DFT-r2SCAN run on CoP metallic glass (atomic ratio Co:P = 89:11) (remark: a learned potential made the glass) finished: mass density = 8.479 g cm⁻³, average atomic coordination = 12.39, average nearest-neighbor bond length = 2.497 angstrom, per-atom formation energy = 0.001 eV atom⁻¹
DFT-r2SCAN run on monoclinic Ru3BaO9 (P21/m, No. 11) finished: magnetic moment = 0.00 μB/atom
DFT-r2SCAN run on trigonal Ga2ZnON2 (P3m1, No. 156), temperature: 300 finished: maximum directional lattice thermal conductivity at 300 K from the Boltzmann transport equation with r2SCAN = 52.19 W/(m·K), directionally averaged lattice thermal conductivity κ_l at 300 K for a monoisotopic composition (Peierls–Boltzmann equation, r2SCAN) = 48.64 W/(m·K), relative weight of four-phonon processes in the scattering of heat-conducting phonons at 300 K (r2SCAN Boltzmann transport) = 7.5 %, κ-weighted median phonon MFP (r2SCAN, BTE, 300 K) = 84.4 nm, κ_L along a at 300 K (BTE, r2SCAN) = 52.19 W/(m·K), κ_lat,b (300 K, BTE, r2SCAN) = 52.19 W/(m·K)
DFT-r2SCAN run on rhombohedral Ba24Bi15O64P (R3m, No. 160) finished: ρ = 6.53 g cm⁻³, energy relative to competing phases = 98 meV atom⁻¹, atomisation energy per atom = 4.57 eV atom⁻¹
HSE06+D3 run on monoclinic ordered Hf0.5Zr0.5S3 (Pm, No. 6) finished: E_f = -1.42 eV atom⁻¹
DFT-HSE06 run on monoclinic GaAgSr2 (P21/m, No. 11), neutral point defect V(Sr) (next to 4 Ag and 3 Ga), relative to the pure elements, supercell of 32 atoms (remark: doubtful: it includes the strain energy of another functional's geometry) finished: defect formation enthalpy ΔH_f = 1.89 eV
MN15 run on rhombohedral ordered SrS0.25Se0.75 (R-3m, No. 166) finished: theoretical smallest direct gap = 4.940 eV
DFT-r2SCAN run on orthorhombic Sn3La7C2 (Cmmm, No. 65) finished: E_f = -0.64 eV atom⁻¹
r²SCAN+rVV10 with HSE06 band edges run on PtTeS on WSe2 (remark: unreliable, as it has next to no gap; this method failed a lab check: barrier for holes) finished: E_v(bottom layer) - E_v(top layer) = 1.05 eV
DFT-r2SCAN run on ZnCO3 (Pnma) finished: mean phonon frequency ⟨ω⟩ for Zn atoms = 161 1/cm, mean phonon frequency ⟨ω⟩ for C atoms = 1013 1/cm, mean phonon frequency ⟨ω⟩ for O atoms = 528 1/cm
DFT-r2SCAN run on rhombohedral ZrSr7Si6O21 (R-3, No. 148) finished: effective mass of conduction electrons within the a–b plane = 0.52 mₑ, m_e*[001] = 0.55 mₑ
DFT-r2SCAN run on ScGaAl2O6 (C2/c) finished: ΔE(VB1–VB2) = 0.27 eV
DFT-r2SCAN run on orthorhombic Nb7C2 (Pmn21, No. 31) finished: ρ = 8.06 g cm⁻³, energy relative to competing phases = 29 meV atom⁻¹, atomisation energy per atom = 7.06 eV atom⁻¹, density of states at the Fermi energy = 0.63 per eV per atom
DFT-r2SCAN run on cubic PtMnSb (F-43m, No. 216) finished: shear modulus = 35 GPa, elastic modulus (E) = 96 GPa
r²SCAN shifted to the HSE06 gap run on LaY7O12 (I212121) finished: refractive index n along [100] at λ = 589 nm = 1.93, RI at 589 nm (along b) = 1.92, index of refraction for c-polarized light (589 nm) = 1.93
r²SCAN+rVV10 run on a-GeSiSe (atomic ratio Ge:Si:Se = 8:34:58) (remark: a learned potential made the glass) finished: phonon heat capacity C_v(500 K) in the harmonic approximation = 0.390 kJ/(kg K), phonon heat capacity C_v(600 K) in the harmonic approximation = 0.395 kJ/(kg K)
DFT-r2SCAN run on orthorhombic ZnSc (Pnma, No. 62) finished: Bader volume averaged over Sc sites = 12.7 Å3, Bader volume averaged over Zn sites = 24.0 Å3
r²SCAN + SOC run on orthorhombic Pt6Pd5V (Immm, No. 71) finished: orbital moment of V for a-axis magnetisation = 0.064 Bohr magnetons
DFT-PBEsol run on rhombohedral BAlPSb (R3m, No. 160) finished: cell volume per atom = 19.3 Å³ per atom
DFT-r2SCAN run on tetragonal Hf4ScN4 (I4/m, No. 87) finished: real part of the dielectric function at 633 nm = -7.9, imaginary part of the dielectric function at 633 nm = 23
DFT-r2SCAN run on tetragonal Al2CuRh4Sc (P4/mmm, No. 123) finished: shear modulus = 91.1 GPa, elastic modulus (E) = 236 GPa, Poisson's ratio (μ) = 0.30, ρ = 8.62 g cm⁻³, bulk modulus (K) = 195 GPa, universal anisotropy index (5G_V/G_R + K_V/K_R − 6) = 0.05
DFT-r2SCAN run on SrPt2InSn (P21/m) finished: absolute value of eQV_zz/h at the indium nucleus = 125 MHz, highest nuclear quadrupole resonance frequency of indium = 20.4 MHz, Sn-site V_zz = -7.82 ×10²¹ V/m², (V_xx − V_yy)/V_zz at the Sn site = 0.67
DFT-PBEsol run on rhombohedral BeMg3Se2Te2 (R3m, No. 160) finished: conduction-band effective mass = 0.19 mₑ
DFT-PBEsol run on α-CTa2 (P-3m1), at 2.5 GPa finished: cell volume per atom = 13.5 Å³ per atom [observed: CTa2 (P-3m1) at ambient pressure: volume = 13.77 Å³/atom (293 K, diffraction)]
DFT-r2SCAN run on monoclinic Li2KSbSeS3 (Cm, No. 8) finished: E_f = -1.02 eV atom⁻¹
DFT-r2SCAN run on trigonal Sn6NiSr2 (P-3m1, No. 164) finished: interband ε_2 at 0.5 eV = 86, interband ε_2 at 0.75 eV = 55, interband ε_2 at 1 eV = 40, interband ε_2 at 1.25 eV = 35, interband ε_2 at 1.5 eV = 29, interband ε_2 at 2 eV = 20
DFT-r2SCAN run on tetragonal Ni4Fe (I4/m, No. 87) finished: nearest-neighbour Fe–Ni distance = 2.47 angstrom, smallest nickel–nickel separation d_min = 2.47 angstrom
DFT-HSE06 run on α-quartz SiO2 (P3221), Ga on Si's site next to Mg on Si's site (remark: the host may rearrange around Mg_Si(0)) finished: complex binding energy ((Ga(Si)-Mg(Si))^{0} formed from Ga(Si)^{0} + Mg(Si)^{0}, energy released on pairing) = 2.37 eV, complex binding energy ((Ga(Si)-Mg(Si))^{-} formed from Ga(Si)^{-} + Mg(Si)^{0}, energy released on pairing) = 1.13 eV
DFT-HSE06 run on orthorhombic CrNiO4 (Cmcm, No. 63), (010) surface plane, 2 O termination above Cr, from the bulk band edges finished: surface electron affinity χ = 6.28 eV
DFT-r2SCAN run on HfZrTa2Sn2 (I4mm) finished: E_f = -0.34 eV atom⁻¹
DFT-r2SCAN run on tetragonal PtPd3La2As4 (P-4m2, No. 115) finished: La-site V_zz = -2.62 ×10²¹ V/m², (V_xx − V_yy)/V_zz at the La site = 0.43, absolute value of eQV_zz/h at the lanthanum nucleus = 13.0 MHz, highest nuclear quadrupole resonance frequency of lanthanum = 2.74 MHz
r²SCAN+rVV10 run on monoclinic Mo2RbO2F9 (P2/c, No. 13) finished: distance to the convex hull = 0.0 meV atom⁻¹, atomisation energy per atom = 4.68 eV atom⁻¹, ρ = 3.97 g cm⁻³